{"formula": "AuSbAs", "sg": "#198", "case": "under 2 GPa", "xc": "PET-OMat-S (machine-learned potential)", "volume per atom [Å³ per atom]": 22.7}
{"formula": "Bi4CoS7", "sg": "#12", "xc": "r²SCAN", "volume per atom [Å³ per atom]": 24.3}
{"formula": "Nb5W4Mn", "sg": "#123", "xc": "r²SCAN", "volume per atom [Å³ per atom]": 16.6}
{"formula": "Er2SbSe", "sg": "#166", "xc": "GGA-PBEsol", "volume per atom [Å³ per atom]": 26.6}
{"formula": "La2Hg6SiGe", "sg": "Amm2", "xc": "PET-OMat-S (machine-learned potential)", "volume per atom [Å³ per atom]": 24.9}
{"formula": "magnesium dimolybdate", "sg": "#205", "xc": "r²SCAN", "volume per atom [Å³ per atom]": 17.8, "measured": "MgMo2O7 (P21/c): volume = 15.68 Å³/atom (diffraction)"}
{"formula": "CsRbNiO2", "sg": "Cmcm", "xc": "r2SCAN50", "volume per atom [Å³ per atom]": 24.2}
{"formula": "BaWF8", "sg": "P-62m", "xc": "r²SCAN", "volume per atom [Å³ per atom]": 15.7}
{"formula": "C15H8ClN2O3Re", "sg": "C2/m", "xc": "r2SCAN+rVV10", "volume per atom [Å³ per atom]": 11.2}
{"formula": "AuGaF5", "sg": "P4/n", "xc": "r2SCAN+D3(BJ)", "volume per atom [Å³ per atom]": 14.2}
{"formula": "Cs6PaO6", "sg": "#148", "xc": "r2SCAN+rVV10", "volume per atom [Å³ per atom]": 24.6}
{"formula": "Ni8OSe15", "sg": "#1", "xc": "r²SCAN", "volume per atom [Å³ per atom]": 18.2}
{"formula": "TiRhCuAl", "sg": "#216", "xc": "r²SCAN", "volume per atom [Å³ per atom]": 13.8}
{"formula": "SnPtSe4", "sg": "#10", "xc": "r²SCAN", "volume per atom [Å³ per atom]": 24.5}
{"formula": "MgIrCuGa", "sg": "#216", "xc": "r²SCAN", "volume per atom [Å³ per atom]": 14.0}
{"formula": "zincblende aluminum phosphide", "sg": "#216", "case": "(110)-plane biaxial strain: +0.5%", "xc": "OFR2", "volume per atom [Å³ per atom]": 20.5}
{"formula": "ZnRuGa", "sg": "#63", "xc": "HSE", "volume per atom [Å³ per atom]": 14.0}
{"formula": "Pd5In", "sg": "Cmmm", "xc": "GGA-PBEsol", "volume per atom [Å³ per atom]": 15.2}
{"formula": "SrSnZr2O6", "sg": "R3", "xc": "GGA-PBEsol", "volume per atom [Å³ per atom]": 15.4}
{"formula": "MnNiCl6", "sg": "#162", "xc": "rev-vdW-DF2", "volume per atom [Å³ per atom]": 22.2}
{"formula": "ordered MnSn0.5Si0.5", "sg": "#65", "xc": "GGA-PBEsol", "volume per atom [Å³ per atom]": 13.2}
{"formula": "Ca2LaAg9", "sg": "#166", "xc": "r²SCAN", "volume per atom [Å³ per atom]": 21.5}
{"formula": "YCo2Cu3", "sg": "#51", "xc": "r²SCAN", "volume per atom [Å³ per atom]": 14.3}
{"formula": "wurtzite cadmium selenide", "xc": "revPBE+D3", "volume per atom [Å³ per atom]": 28.2, "measured": "volume = 28.05 Å³/atom (diffraction)"}
{"formula": "Y16O23", "sg": "#1", "case": "NM calculation", "xc": "r²SCAN", "volume per atom [Å³ per atom]": 15.3}
{"formula": "Ga15SbS16", "sg": "P3m1", "xc": "HSE06+D3", "volume per atom [Å³ per atom]": 21.4}
{"formula": "Sr2AgMg", "sg": "#11", "xc": "WC", "volume per atom [Å³ per atom]": 33.3}
{"formula": "copper gallium diselenide", "sg": "#156", "xc": "r²SCAN", "volume per atom [Å³ per atom]": 22.1, "measured": "CuGaSe2 (I-42d): volume = 21.76 Å³/atom (293 K, diffraction)"}
{"formula": "LiCaCoH6", "sg": "#216", "case": "(110)-plane biaxial strain: -1%", "xc": "r²SCAN", "volume per atom [Å³ per atom]": 8.4}
{"formula": "Ca2Ir2Si2B", "sg": "#12", "xc": "r²SCAN", "volume per atom [Å³ per atom]": 17.7}
{"formula": "ZrTi3Si4", "sg": "Pm", "xc": "GGA-PBEsol", "volume per atom [Å³ per atom]": 15.3}
{"formula": "CuZnGaSe3", "sg": "P1", "case": "Cm order with 71% unlike pairs", "xc": "r²SCAN", "volume per atom [Å³ per atom]": 22.2}